Calculated properties

r2SCAN+U run on tetragonal LaFeO4 in I41/amd finished: ratio of bulk modulus to shear modulus = 3.72, longitudinal sound velocity = 5.47 km s⁻¹, transverse acoustic velocity = 2.43 km s⁻¹, Debye sound velocity v_D = 2.74 km s⁻¹, θ_D = 331 K, lower limit of lattice thermal conductivity = 0.94 W/(m K)
r²SCAN run on Sr2YCu2AlO7 in Ima2 finished: ratio of bulk modulus to shear modulus = 1.95, longitudinal sound velocity = 6.34 km s⁻¹, transverse acoustic velocity = 3.50 km s⁻¹, Debye sound velocity v_D = 3.90 km s⁻¹, θ_D = 498 K, lower limit of lattice thermal conductivity = 1.4 W/(m K)
r²SCAN run on trigonal BaRh2O6 in P-31m finished: ratio of bulk modulus to shear modulus = 2.72, longitudinal sound velocity = 5.04 km s⁻¹, transverse acoustic velocity = 2.50 km s⁻¹, Debye sound velocity v_D = 2.81 km s⁻¹, θ_D = 341 K, lower limit of lattice thermal conductivity = 0.93 W/(m K)
r2SCAN+rVV10 run on monoclinic Ba6Bi2AsP in P21/c finished: ratio of bulk modulus to shear modulus = 2.38, longitudinal sound velocity = 2.92 km s⁻¹, transverse acoustic velocity = 1.52 km s⁻¹, Debye sound velocity v_D = 1.70 km s⁻¹, θ_D = 143 K, lower limit of lattice thermal conductivity = 0.27 W/(m K)
r²SCAN run on hexagonal ScVN2 in P63/mmc finished: ratio of bulk modulus to shear modulus = 1.38, longitudinal sound velocity = 10.0 km s⁻¹, transverse acoustic velocity = 6.09 km s⁻¹, Debye sound velocity v_D = 6.73 km s⁻¹, θ_D = 940 K, lower limit of lattice thermal conductivity = 2.7 W/(m K)
r²SCAN run on tetragonal V3Cr2Ru in P4/mmm (remark: metallic, and in good metals electrons carry most of the heat) finished: ratio of bulk modulus to shear modulus = 1.80, longitudinal sound velocity = 6.23 km s⁻¹, transverse acoustic velocity = 3.52 km s⁻¹, Debye sound velocity v_D = 3.92 km s⁻¹, θ_D = 498 K, lower limit of lattice thermal conductivity = 1.3 W/(m K)
r²SCAN run on monoclinic SrCaCu in C2/m (remark: metallic, and in good metals electrons carry most of the heat) finished: ratio of bulk modulus to shear modulus = 1.93, longitudinal sound velocity = 3.39 km s⁻¹, transverse acoustic velocity = 1.88 km s⁻¹, Debye sound velocity v_D = 2.09 km s⁻¹, θ_D = 193 K, lower limit of lattice thermal conductivity = 0.38 W/(m K)
r²SCAN run on Sr2Pd4AgGe3 in P-4m2 (remark: metallic, and in good metals electrons carry most of the heat) finished: ratio of bulk modulus to shear modulus = 4.22, longitudinal sound velocity = 3.99 km s⁻¹, transverse acoustic velocity = 1.69 km s⁻¹, Debye sound velocity v_D = 1.91 km s⁻¹, θ_D = 209 K, lower limit of lattice thermal conductivity = 0.55 W/(m K)
r²SCAN run on monoclinic Y5Ir2 in C2/c (remark: metallic, and in good metals electrons carry most of the heat) finished: ratio of bulk modulus to shear modulus = 3.00, longitudinal sound velocity = 3.71 km s⁻¹, transverse acoustic velocity = 1.78 km s⁻¹, Debye sound velocity v_D = 2.00 km s⁻¹, θ_D = 200 K, lower limit of lattice thermal conductivity = 0.46 W/(m K)
r²SCAN run on cubic Pd6Bi2P in Fm-3m (remark: metallic, and in good metals electrons carry most of the heat) finished: ratio of bulk modulus to shear modulus = 7.09, longitudinal sound velocity = 3.76 km s⁻¹, transverse acoustic velocity = 1.29 km s⁻¹, Debye sound velocity v_D = 1.47 km s⁻¹, θ_D = 168 K, lower limit of lattice thermal conductivity = 0.52 W/(m K)
r²SCAN run on tetragonal Ba2ScO3F in I4mm finished: ratio of bulk modulus to shear modulus = 2.05, longitudinal sound velocity = 5.32 km s⁻¹, transverse acoustic velocity = 2.89 km s⁻¹, Debye sound velocity v_D = 3.23 km s⁻¹, θ_D = 376 K, lower limit of lattice thermal conductivity = 0.95 W/(m K)
r²SCAN run on tetragonal Hf2FeRu in P4/mmm (remark: metallic, and in good metals electrons carry most of the heat) finished: ratio of bulk modulus to shear modulus = 1.88, longitudinal sound velocity = 4.86 km s⁻¹, transverse acoustic velocity = 2.71 km s⁻¹, Debye sound velocity v_D = 3.02 km s⁻¹, θ_D = 355 K, lower limit of lattice thermal conductivity = 0.89 W/(m K)
r²SCAN run on Ti2S in Pnma (remark: metallic, and in good metals electrons carry most of the heat) finished: ratio of bulk modulus to shear modulus = 1.80, longitudinal sound velocity = 7.05 km s⁻¹, transverse acoustic velocity = 3.98 km s⁻¹, Debye sound velocity v_D = 4.43 km s⁻¹, θ_D = 543 K, lower limit of lattice thermal conductivity = 1.4 W/(m K)
r2SCAN+rVV10 run on orthorhombic C4H10I3NOPb in P212121 finished: ratio of bulk modulus to shear modulus = 2.50, longitudinal sound velocity = 2.23 km s⁻¹, transverse acoustic velocity = 1.14 km s⁻¹, Debye sound velocity v_D = 1.28 km s⁻¹, θ_D = 156 K, lower limit of lattice thermal conductivity = 0.42 W/(m K)
r²SCAN run on parkerite-type Rh3Bi2S2 (remark: metallic, and in good metals electrons carry most of the heat) finished: ratio of bulk modulus to shear modulus = 2.48, longitudinal sound velocity = 3.40 km s⁻¹, transverse acoustic velocity = 1.74 km s⁻¹, Debye sound velocity v_D = 1.95 km s⁻¹, θ_D = 213 K, lower limit of lattice thermal conductivity = 0.52 W/(m K) [expt.: Debye temperature 209 K (low-temperature threefold monoclinic superstructure, single crystal, calorimetric, low-temperature specific heat)]
r²SCAN run on SiC in P3m1 finished: ratio of bulk modulus to shear modulus = 1.13, longitudinal sound velocity = 12.4 km s⁻¹, transverse acoustic velocity = 7.92 km s⁻¹, Debye sound velocity v_D = 8.71 km s⁻¹, θ_D = 1190 K, lower limit of lattice thermal conductivity = 3.3 W/(m K) [expt.: SiC (phase not stated): longitudinal speed of sound 11.99 km/s (ceramic, armour-grade tile, density 3.152 g/cm3, ultrasonic), transverse speed of sound 7.27 km/s, Debye temperature 1200 K (298 K)]
r²SCAN run on tetragonal Ba6InAl in I4/mmm (remark: metallic, and in good metals electrons carry most of the heat) finished: ratio of bulk modulus to shear modulus = 1.53, longitudinal sound velocity = 2.48 km s⁻¹, transverse acoustic velocity = 1.47 km s⁻¹, Debye sound velocity v_D = 1.62 km s⁻¹, θ_D = 129 K, lower limit of lattice thermal conductivity = 0.22 W/(m K)
r2SCAN+rVV10 run on monoclinic AgBi in P21/m (remark: metallic, and in good metals electrons carry most of the heat) finished: ratio of bulk modulus to shear modulus = 4.32, longitudinal sound velocity = 2.99 km s⁻¹, transverse acoustic velocity = 1.26 km s⁻¹, Debye sound velocity v_D = 1.42 km s⁻¹, θ_D = 147 K, lower limit of lattice thermal conductivity = 0.37 W/(m K)
r2SCAN+rVV10 run on LaIn3Te4 in R-3m (remark: metallic, and in good metals electrons carry most of the heat) finished: ratio of bulk modulus to shear modulus = 2.62, longitudinal sound velocity = 2.95 km s⁻¹, transverse acoustic velocity = 1.48 km s⁻¹, Debye sound velocity v_D = 1.66 km s⁻¹, θ_D = 154 K, lower limit of lattice thermal conductivity = 0.32 W/(m K)
r²SCAN run on orthorhombic Pt2TiAl in Pmmn (remark: metallic, and in good metals electrons carry most of the heat) finished: ratio of bulk modulus to shear modulus = 5.18, longitudinal sound velocity = 4.52 km s⁻¹, transverse acoustic velocity = 1.77 km s⁻¹, Debye sound velocity v_D = 2.01 km s⁻¹, θ_D = 242 K, lower limit of lattice thermal conductivity = 0.74 W/(m K)
r²SCAN run on tetragonal SrPd4Pt2 in I4/mmm (remark: metallic, and in good metals electrons carry most of the heat) finished: ratio of bulk modulus to shear modulus = 3.17, longitudinal sound velocity = 4.18 km s⁻¹, transverse acoustic velocity = 1.97 km s⁻¹, Debye sound velocity v_D = 2.22 km s⁻¹, θ_D = 255 K, lower limit of lattice thermal conductivity = 0.67 W/(m K)
r²SCAN run on monoclinic Al2Si2O7 in C2/c finished: ratio of bulk modulus to shear modulus = 1.66, longitudinal sound velocity = 9.09 km s⁻¹, transverse acoustic velocity = 5.26 km s⁻¹, Debye sound velocity v_D = 5.83 km s⁻¹, θ_D = 793 K, lower limit of lattice thermal conductivity = 2.3 W/(m K)
r2SCAN+rVV10 run on triclinic C16H12N2O6Zn in P-1 finished: ratio of bulk modulus to shear modulus = 4.02, longitudinal sound velocity = 4.02 km s⁻¹, transverse acoustic velocity = 1.74 km s⁻¹, Debye sound velocity v_D = 1.96 km s⁻¹, θ_D = 270 K, lower limit of lattice thermal conductivity = 0.89 W/(m K)
r²SCAN run on GdMoO5 in P21/c finished: ratio of bulk modulus to shear modulus = 2.49, longitudinal sound velocity = 4.57 km s⁻¹, transverse acoustic velocity = 2.34 km s⁻¹, Debye sound velocity v_D = 2.62 km s⁻¹, θ_D = 317 K, lower limit of lattice thermal conductivity = 0.85 W/(m K)
r²SCAN run on orthorhombic BaGaN in Cmcm (remark: metallic, and in good metals electrons carry most of the heat) finished: ratio of bulk modulus to shear modulus = 2.00, longitudinal sound velocity = 4.13 km s⁻¹, transverse acoustic velocity = 2.26 km s⁻¹, Debye sound velocity v_D = 2.52 km s⁻¹, θ_D = 265 K, lower limit of lattice thermal conductivity = 0.60 W/(m K)
r²SCAN run on monoclinic Sc8AgGa2 in C2/m (remark: metallic, and in good metals electrons carry most of the heat) finished: ratio of bulk modulus to shear modulus = 2.33, longitudinal sound velocity = 5.00 km s⁻¹, transverse acoustic velocity = 2.61 km s⁻¹, Debye sound velocity v_D = 2.92 km s⁻¹, θ_D = 310 K, lower limit of lattice thermal conductivity = 0.72 W/(m K)
r²SCAN run on orthorhombic Ce in Cmcm (remark: metallic, and in good metals electrons carry most of the heat) finished: ratio of bulk modulus to shear modulus = 1.25, longitudinal sound velocity = 3.21 km s⁻¹, transverse acoustic velocity = 2.00 km s⁻¹, Debye sound velocity v_D = 2.20 km s⁻¹, θ_D = 223 K, lower limit of lattice thermal conductivity = 0.46 W/(m K) [expt.: Ce (Fm-3m): longitudinal speed of sound 2.3 km/s (polycrystal, ultrasonic pulse echo), transverse speed of sound 1.33 km/s (at room temperature, by ultrasonic measurement, on a cast polycrystal), Debye temperature 138 K (298 K, calorimetric)]
r²SCAN run on monoclinic Fe5CoAl6 in P2/m (remark: metallic, and in good metals electrons carry most of the heat) finished: ratio of bulk modulus to shear modulus = 1.58, longitudinal sound velocity = 6.28 km s⁻¹, transverse acoustic velocity = 3.68 km s⁻¹, Debye sound velocity v_D = 4.08 km s⁻¹, θ_D = 525 K, lower limit of lattice thermal conductivity = 1.4 W/(m K)
r²SCAN run on tetragonal Cr2NiRh5 in I4/mmm (remark: metallic, and in good metals electrons carry most of the heat) finished: ratio of bulk modulus to shear modulus = 1.59, longitudinal sound velocity = 6.05 km s⁻¹, transverse acoustic velocity = 3.54 km s⁻¹, Debye sound velocity v_D = 3.93 km s⁻¹, θ_D = 494 K, lower limit of lattice thermal conductivity = 1.3 W/(m K)
r2SCAN+rVV10 run on monoclinic C8H4N8 in P21 finished: ratio of bulk modulus to shear modulus = 2.20, longitudinal sound velocity = 3.66 km s⁻¹, transverse acoustic velocity = 1.95 km s⁻¹, Debye sound velocity v_D = 2.18 km s⁻¹, θ_D = 294 K, lower limit of lattice thermal conductivity = 0.87 W/(m K)
r²SCAN run on La2GaAl7 in P4mm (remark: metallic, and in good metals electrons carry most of the heat) finished: ratio of bulk modulus to shear modulus = 2.25, longitudinal sound velocity = 5.27 km s⁻¹, transverse acoustic velocity = 2.78 km s⁻¹, Debye sound velocity v_D = 3.11 km s⁻¹, θ_D = 336 K, lower limit of lattice thermal conductivity = 0.79 W/(m K)
r²SCAN run on WFe2P12 in Pbcn finished: ratio of bulk modulus to shear modulus = 1.19, longitudinal sound velocity = 8.13 km s⁻¹, transverse acoustic velocity = 5.11 km s⁻¹, Debye sound velocity v_D = 5.63 km s⁻¹, θ_D = 689 K, lower limit of lattice thermal conductivity = 1.7 W/(m K)